Computed values

r2SCAN+rVV10 gives AgMg2InSe4 (I-42m) (at 300 K) a cubic force at classical thermal amplitudes (% of harmonic) of 23, a Γ_4ph as a percentage of Γ_total for heat-carrying phonons of 29 and a wave-like tunneling share of κL in percent of 5. GGA-PBEsol gives Cs3NbO4 (Imm2) (-0.75% biaxial strain in the (001) plane) a strain energy Es of 0.523 meV per atom and a mean in-plane stress σ∥ (positive = tensile) of -0.349 GPa. r2SCAN+D3(BJ) predicts that a neutral vacant Se site (site 4 of 7) in Pt4SSe7 (P3m1) (36-atom cell, from the pure elements) has a formation energy E_f of 2.03 eV. r2SCAN+rVV10 gives RbCs4H5 (R-3m) an E above hull of 8 meV per atom, a crystal binding energy relative to isolated atoms of 1.85 eV atom⁻¹ and a volumetric mass density of 3.44 g cm⁻³. GGA-PBEsol predicts that neutral Te on the Pb site (site 7 of 7) in Pb7S5SeTe (Imm2) (28-atom cell, from the pure elements) has a formation energy E_f of 2.04 eV. r²SCAN gives Ti4Ir3 (P-1) an atomic volume of 14.9 A^3/atom. r²SCAN predicts that AmCm4O10 (R-3m) has a ΔEf of -3.05 eV atom⁻¹. GGA-PBEsol gives AlCoFe2 (Immm) a resistivity ρa at T = 300 K of 11 μΩ·cm, a ρ (I ∥ b) at 300 K of 9.8 μΩ·cm and a resistivity parallel to c at 300 K of 12 μΩ·cm. HSE06+BSE predicts that MgTa2O6 (C2/m) has a binding energy Eb of the lowest-energy direct exciton of 1.243 eV, a photon energy of the first optically allowed exciton resonance of 4.970 eV and a real part of the complex refractive index at 589 nm with excitonic effects of 2.081. In the lab, MgTa2O6 (P42/mnm) shows a refractive index of 2.18 (along c, direct focusing in a polarizing microscope). r2SCAN+rVV10 shifted to the HSE06 gap predicts that Ho2BaTe4 (Pnma) has a refractive index n along [100] at λ = 589 nm of 3.09, a nb(589 nm) of 3.26 and a refractive index n in the crystallographic c direction at λ = 589 nm of 3.18. r²SCAN gives Ta2SrBaO7 (Immm) a constant-volume specific heat capacity at 298 K of 0.313 kJ/(kg K). TM predicts that AlBSb2 (R3m) (+2.25% biaxial strain in the (10-10) plane, other dimensions held) has a computed bandgap energy of 0.00 eV. r2SCAN with HSE06 band edges predicts that a Li interstitial defect in berlinite-type GaPO4 (in the growth that favours it most) (remark: further charges may be stable) has a formation energy in the +1 charge state with the Fermi level at the valence band maximum of -3.31 eV and a formation energy in the 0 charge state with the Fermi level at the valence band maximum of 1.73 eV. r²SCAN gives Zn5Au2Co (I4/mmm) a shear modulus μ of 36.8 GPa, a tensile modulus of 100 GPa, a Poisson ratio of 0.37, a volumetric mass density of 11.3 g cm⁻³, an incompressibility K of 124 GPa and a universal anisotropy index A^U of 4.5. HSE predicts that N on the O site in V2MgAg2BaO8 (P-3) (site 6g at 0.09 0.33 0.68) has a (+3/+2) level's depth below the conduction band minimum of 4.04 eV, a (+2/0) level relative to the valence band maximum of 1.19 eV, a (+2/0) level's depth below the conduction band minimum of 3.23 eV, an acceptor ionization energy (0/-1) of 1.48 eV and a (0/-1) level's depth below the conduction band minimum of 2.94 eV. rev-vdW-DF2 gives SnPbTeSe (Cm) an electron effective mass of 0.20 mₑ.